DFT results

We ran r²SCAN+rVV10, corrected for spin-orbit coupling on Sn2P2Se6 (tin selenohypodiphosphate) in P21/c and found that its ΔE_f is -0.29 eV per atom.
When Ti2VMo in F-43m is calculated with r²SCAN, the ΔE_f is -0.01 eV per atom.
We ran LDA on Mg2PtPd in P4/mmm and found that its ΔE_f is -0.81 eV per atom.
We ran r²SCAN+SOC on MgLaAu2Zn2 in C2/m and found that its ΔE_f is -0.63 eV per atom.
Experimentally, YBr3 (R-3) has a formation enthalpy of -845.6 kJ/mol (298 K, solution calorimetry in 4 N HX). When YBr3 (yttrium bromide) in R-3 is calculated with rVV10, the ΔE_f is -2.19 eV per atom.
When Mn3AlAs3 in P3m1 is calculated with r²SCAN+rVV10, the ΔE_f is -0.40 eV per atom.
We ran optB86b-vdW on Zr2Ga3 in Cmcm (remark: doubtful: it includes the strain energy of another functional's geometry) and found that its ΔE_f is -0.57 eV per atom.
We ran SCAN+rVV10 on MgAg2TeSe4 in Imma (Imma order with 62% unlike pairs) (remark: doubtful: it includes the strain energy of another functional's geometry) and found that its ΔE_f is -0.37 eV per atom.
We ran r²SCAN+rVV10 on a chemically disordered alloy of GexZn1−xTe (x = 0.933) in R3m and found that its ΔE_f is -0.06 eV per atom.
When Ga2Sn in Fd-3m is calculated with r²SCAN, the ΔE_f is 0.22 eV per atom.
We ran r²SCAN on Ba2CuO2F2 in I4/mmm and found that its ΔE_f is -2.85 eV per atom.
When Cu2NiTeO6 in I212121 is calculated with r²SCAN+U, the ΔE_f is -1.05 eV per atom.
We ran GGA-PBEsol on Cs2KInBr3Cl in Pm and found that its ΔE_f is -1.60 eV per atom.
When Zr2WHf2C5 in R-3m is calculated with GGA-PBEsol, the ΔE_f is -0.78 eV per atom.
We ran r²SCAN on BaCaAgAu in Amm2 and found that its ΔE_f is -0.51 eV per atom.
We ran r²SCAN on Zr6FeAl2 in P-62m and found that its ΔE_f is -0.27 eV per atom.